First-principles data

Cr2SiO4 (Fddd) (at 600 K) was studied in r2SCAN+U, where its lattice thermal conductivity along the a axis equals 6.6 W/mK, its lattice thermal conductivity along the b axis equals 3.1 W/mK and its LTC along the c-axis equals 9.5 W/mK.

Within BLYP, Mg3Zn2Se2Te3 (R3m) (+2% biaxial strain in the (10-10) plane) is found to have a computed VBM–CBM gap of 0.62 eV.

AgCuHgSnS4 (I-4) was studied in r²SCAN, where its heat of formation equals -0.35 eV/atom.

Cu2ZnSiS4 (Pmn2_1) was studied in HISS, where its computed VBM–CBM gap equals 3.25 eV. Experiment gives it an optical gap of 3.25 eV (orthorhombic wurtz-stannite, optical band edge).

Within r2SCAN+rVV10, the Ni2B (110)/Ba2OTe (001) interface (remark: this method failed a lab check: work of separation) is found to have a work of separation of 1.18 J m-2.

BaSr2CaSb2O (I4mm) was studied in r²SCAN (remark: signs depend on the cell's orientation), where its SHG tensor component d33 equals -16.8 pm/V and its SHG tensor component d31 equals 11.7 pm/V.

Within r2SCAN+rVV10, CsMn(SCN)3 (P21/c) is found to have an atomic volume of 21.5 Å³ per atom. When it is measured, the volume is 21.58 Å³/atom (2 K, diffraction).

Within r2SCAN+rVV10, Sc5Te6 (C2/m) is found to have an atomic volume of 26.9 Å³ per atom.

Within r²SCAN, MoPd3Pt3 (P63/m) is found to have a heat of formation of -0.20 eV/atom.

Within r²SCAN, Mg3PtO2(BO3)2 (C2/m) (at 300 K) is found to have a median mean free path of heat-carrying phonons of 58 nm, a κ-weighted median phonon speed of 3.7 km s⁻¹ and a median lifetime of heat-carrying phonons of 16 ps.

Within r2SCAN with spin–orbit coupling, NbCo2Rh (P4/mmm) is found to have a m_L(Co) with spins along the c direction of 0.056 μ_B, a μ_orb of Nb (spins ∥ a) of -0.008 μ_B and a μ_orb of Co (spins ∥ a) of 0.052 μ_B.

N-type conduction in Ba2MgB6O12 (R-3) was studied in HSE06 with spin–orbit coupling, where its S (600 K, doping 1e+18 cm⁻³) equals -507 uV/K, its S (600 K, doping 1e+19 cm⁻³) equals -311 uV/K, its S (600 K, doping 1e+20 cm⁻³) equals -135 uV/K and its S (600 K, doping 1e+21 cm⁻³) equals -71 uV/K.

Within r²SCAN, Sc4Ru2In5 (P2/m) is found to have an absorptive part of the interband relative permittivity at 0.5 eV of 98, an absorptive part of the interband relative permittivity at 0.75 eV of 55, an absorptive part of the interband relative permittivity at 1 eV of 36, an absorptive part of the interband relative permittivity at 1.25 eV of 25, an absorptive part of the interband relative permittivity at 1.5 eV of 24 and an absorptive part of the interband relative permittivity at 2 eV of 17.

YNiPtGa (P6_3mc) was studied in r²SCAN (remark: metallic, and in good metals electrons carry most of the heat), where its Pugh ratio (K/G) equals 2.58, its v_l equals 4.13 km s⁻¹, its shear wave velocity equals 2.09 km s⁻¹, its average sound speed v_avg equals 2.34 km s⁻¹, its Debye temp. equals 268 K and its minimum lattice thermal conductivity equals 0.68 W/mK.

FeSnIrO6 (P-31c) was studied in r2SCAN+U, where its density of states at the Fermi energy equals 0.25 per eV per atom.

Within HSE, chalcostibite CuSbS2 (Pnma) (+1% uniaxial strain along [001]) is found to have a computed VBM–CBM gap of 1.61 eV. Measurements on unstrained CuSbS2 (Pnma) find a band gap of 1.5 eV (approximate).

Within r²SCAN, Cu3Sn4 (R-3m) is found to have a copper 3d density of states at the Fermi energy per eV per copper atom of 0.098, a tin 5s density of states at the Fermi energy per eV per tin atom of 0.094 and a tin 5p density of states at the Fermi energy per eV per tin atom of 0.36.

Within r2SCAN+D3(BJ)-ATM, Be on the Mg site (Be_Mg) (4-fold site) in Mg3Nb6O11 (P-3m1) (1 in 9) is found to have a substitutional energy of 1.42 eV.

Within GGA-PBEsol, TaVPt6 (Cmmm) (+2.4% biaxial strain in the (001) plane) (remark: without LO-TO splitting) is found to have a highest-frequency Γ mode without LO–TO splitting of 198 cm^-1.

Within r2SCAN+U, MnInCr2O6 (P1) is found to have an asymptotic Curie temperature of 21 K.

LaB2C (R-3m) was studied in r²SCAN, where its second-order elastic constant C33 equals 247.6 GPa, its second-order elastic constant C44 equals 80.27 GPa, its Voigt-Reuss-Hill Poisson ratio ν_VRH equals 0.206, its longitudinal wave velocity of the polycrystalline aggregate equals 7.133 km s⁻¹, its polycrystalline transverse sound velocity equals 4.341 km s⁻¹ and its elastic Debye temperature θ_D equals 607.8 K.

ScCu2Zn10 (Fmmm) was studied in r²SCAN, where its atomic volume equals 14.2 Å³ per atom.

CsBa2Nb3O10 (P4/mmm) was studied in r²SCAN, where its ΔE_hull equals 0.0 meV atom⁻¹, its energy of cohesion equals 6.33 eV/atom and its theoretical density equals 5.63 g/cm3.

Ag4RhF7 (C2/m) was studied in r²SCAN, where its ΔE_hull equals 66 meV atom⁻¹, its energy of cohesion equals 3.27 eV/atom and its theoretical density equals 6.59 g/cm3.

Within r2SCAN shifted to the HSE06 gap with spin–orbit coupling, Sr3Al2Bi4 (C2/c) is found to have a real part of the refractive index at 589 nm with the electric field 30° off the a axis of 3.82, a n(589 nm) at 29° from c of 3.99 and a refractive index n_b at 589 nm of 4.10.

Within r²SCAN, Sc4AsS2 (Cmcm) (remark: metallic, and in good metals electrons carry most of the heat) is found to have a Pugh ratio (K/G) of 1.94, a v_l of 6.47 km s⁻¹, a shear wave velocity of 3.57 km s⁻¹, an average sound speed v_avg of 3.98 km s⁻¹, a Debye temp. of 443 K and a minimum lattice thermal conductivity of 1.1 W/mK.

Within r²SCAN, Au_i diffusion in α-quartz SiO2 (P3_221) (singly negative) is found to have an E_mig along [0 0 1] of 0.38 eV and a migration barrier ΔE_m in all three dimensions (upper limit) of 0.79 eV.

3R-WS2 (R3m) (at 1.5 GPa) was studied in r2SCAN+D3(BJ), where its relative volume variation equals -2.876 %.

Within r²SCAN, Bi3(Se2O5)(SeO3)3F (P2_1) is found to have a 2p-projected electron count per O site in the occupied bands of 4.9, an occupied O 2p band centre relative to the VBM of -2.67 eV, a 2p-projected electron count per F site in the occupied bands of 5.6 and an occupied F 2p band centre relative to the VBM of -3.41 eV.

P-43m Cu3VSe4(110) on I-42d CuGaSe2(110) was studied in r2SCAN+rVV10, where its work of separation equals 0.683 J m-2, its closest atomic contact across the interface equals 2.30 Å and its interface dipole barrier equals -0.224 eV.

Ba2Mg2MnF10 (C2/m) was studied in r2SCAN+U, where its C11 equals 132 GPa, its C12 equals 47.5 GPa, its C13 equals 55.8 GPa, its C22 equals 120 GPa, its C23 equals 57.5 GPa and its C33 equals 85.6 GPa.

Sr4Zr3O10 (I4/mmm) was studied in r2SCAN with spin–orbit coupling, where its valence-band spin-splitting energy equals 0.00 meV, its α (VB spin splitting) equals 0.00 eV Å, its conduction-band spin splitting equals 0.00 meV and its spin-splitting coefficient α for conduction electrons equals 0.00 eV Å.